| compound | symmetry | case | method | remark | result | measured |
|---|---|---|---|---|---|---|
| amorphous Si₃₅.₂O₅₃.₈N₁₁ | - | - | r²SCAN+rVV10 | a learned potential made the glass; the cells have voids | Cahill–Pohl κ_min at 300 K 1.2 W/m-K; glass-limit thermal conductivity from Cahill's formula for T ≫ Θ_D 1.5 W/m-K; speed of sound (longitudinal) 6.95 km s⁻¹; transverse sound speed c_T 4.07 km s⁻¹ | - |
| Ni-Zn-Sn compound Ni₈Zn₂Sn | C2/m, No. 12 | - | r2SCAN meta-GGA | - | net spin moment μ_S from a spin-orbit calculation 2.04 μB per formula unit | - |
| Zn2PN3 | Cmc21 | - | the study of doping limits (r²SCAN+rVV10, against HSE06's band edges) | - | n-type dopability limit below the conduction-band minimum (CBM) 0.73 eV; p-type Fermi level limit above E_v 0.49 eV; higher of the two doping limits, each measured into the gap from its band edge 0.73 eV | - |
| potassium scandium fluoride KSc₂F₇ | Cmmm, No. 65 | electron carriers | HSE06 with spin–orbit coupling | - | thermopower S with 1e+18 carriers/cm³ at 300 K -634 μV K⁻¹; thermopower S with 1e+19 carriers/cm³ at 300 K -437 μV K⁻¹; thermopower S with 1e+20 carriers/cm³ at 300 K -244 μV K⁻¹; thermopower S with 1e+21 carriers/cm³ at 300 K -88 μV K⁻¹ | - |
| V-Nb compound VNb | Fd3̄m, No. 227 | on the lattice of TaNb | DFT (PBEsol) | - | lowest zone-center optical phonon frequency (negative if imaginary) 127.2 1/cm | - |
| CuCrO2 | R-3m | - | MS2 | in its own antiferromagnetic order | net magnetic moment μ 0.0 μB/atom | - |
| Mg-Sc-Zr compound MgScZr₂ | P4mm, No. 99 | (110) face, 4.5 Å film | HSE06 hybrid DFT | doubtful: it includes the strain energy of another functional's geometry | surface energy 1.3 J/m² | - |
| Zn₂TeS | Cm, No. 8 | Cr at the Zn position, site 2a at 0 0 0 | r²SCAN with HSE06 band edges | - | no. of unpaired e⁻ (charge +1) 3; no. of unpaired e⁻ (charge 0) 4; no. of unpaired e⁻ (charge -1) 5 | - |
| Y3InS6 | Cmc21 | -1.5% uniaxial strain along [100] | r2SCAN meta-GGA | - | theoretical bandgap energy 2.3 eV | - |
| monoclinic gallium oxide | - | defect pair of C at the O position and Li at the Ga position | r2SCAN meta-GGA | - | metastable (2+/3+) triple donor level above the valence band 1.35 eV; metastable (1+/2+) double donor level above the valence band 2.68 eV | - |
| K₃PoF | Pm3̄m, No. 221 | - | r²SCAN+rVV10 | - | average volume per atom 29 Å³/atom | - |
| U-Au-Sn compound UAuSn | P6₃mc, No. 186 | - | r2SCAN meta-GGA | - | maximum local magnetic moment 2.69 Bohr magnetons; saturation magnetisation μ_0M_s 0.00 T; abs(P(E_F)) 0.00 %; energy advantage of parallel spin alignment over the best alternative arrangement -24 meV per magnetic atom | UAuSn (alloy, P63/mmc): ordered moment = 1.1 μB (for U, neutron powder diffraction) |
| rubidium silver cadmium chloride Rb₃Ag₂CdCl₉ | P3̄m1, No. 164 | - | r²SCAN+rVV10 | - | n(Cl 3p) per atom summed over filled states 5.6; E_F-referenced center of mass of the occupied Cl 3p partial DOS -2.34 eV | - |
| copper nickel chloride Cu₅NiCl₁₂ | C2/m, No. 12 | - | r²SCAN+U+rVV10 | - | T_CW 25 K | - |
| Ca(OH)₂ (calcium hydroxide) | C2/c, No. 15 | electron carriers | HSE06 with spin–orbit coupling | - | peak relaxation-time-normalized power factor at 300 K 2.9 ×10¹⁰ W/(m K² s); peak relaxation-time-normalized power factor at 600 K 8.0 ×10¹⁰ W/(m K² s); peak relaxation-time-normalized power factor at 900 K 14 ×10¹⁰ W/(m K² s) | - |
| YCo₂BGe | I4mm, No. 107 | - | DFT (PBEsol) | - | density of states within about 0.2 eV of the Fermi energy 0.470 states/eV per atom; G_VRH 98.86 GPa; polycrystalline Young's modulus (Hill) 241.6 GPa; elastic stiffness constant C11 294.1 GPa; elastic stiffness constant C12 112.9 GPa; elastic stiffness constant C13 99.99 GPa | - |
| MgZn2S3 | Imm2 | Mg vacancy, in the growth that favours it most | r²SCAN with HSE06 band edges | - | defect formation energy ΔH_D,q (q = +4, E_F = E_V) 1.27 eV; defect formation energy ΔH_D,q (q = +2, E_F = E_V) 1.07 eV; defect formation energy ΔH_D,q (q = 0, E_F = E_V) 2.77 eV; defect formation energy ΔH_D,q (q = -1, E_F = E_V) 3.47 eV; defect formation energy ΔH_D,q (q = -2, E_F = E_V) 5.15 eV | - |
| La₂Ni₂SnSiAs₂ | P4mm, No. 99 | +0.5% biaxial strain in the (001) plane | r2SCAN meta-GGA | - | density of states within about 0.2 eV of the Fermi energy 0.573 states/eV per atom; E_strain 0.561 meV per atom; average in-plane stress (tensile positive) 0.758 GPa | - |
| Mg-Hf-Ru compound Mg₃Hf₂Ru | P4/mmm, No. 123 | - | PBEsol+DMFT | - | long-time d-shell moment in the paramagnet (maximum over sites) 0.084 Bohr magnetons; largest instantaneous d-shell magnetic moment 1.467 Bohr magnetons; quasiparticle mass renormalization 1.022 | - |
| Pb2Se5 | P1 | - | r²SCAN+rVV10 | - | avg. on-site spring constant k of Pb 43 N/m; avg. on-site spring constant k of Se 86 N/m | - |
| CdP2 | Pna21 | (110) surface, ending in Cd over CdP2, from the bulk band edges | r2SCAN meta-GGA | - | surface EA 3.3 eV | - |
| BiF₃ (bismuth trifluoride) | Imm2, No. 44 | - | r²SCAN+rVV10 | - | density of states effective mass for electrons 2.6 m0; effective DOS N_c (T = 300 K) 1e+20 per cm³; splitting between the lowest and second-lowest conduction bands 1.11 eV; effective hole mass 1.9 m0; valence band DOS mass 4.1 m0; effective density of states in the valence band at 300 K 2e+20 per cm³ | - |
| sodium aluminum phosphide Na₃AlP₂ | Ibam, No. 72 | - | perturbation theory (r²SCAN) | - | ε_∞ (AMSET input) 5.7 | - |
| scheelite-type calcium molybdate | I4₁/a, No. 88 | - | B3LYP | - | theoretical minimum vertical gap between the valence and conduction bands 5.29 eV | band gap = 3.87 eV (powder, optical band gap) |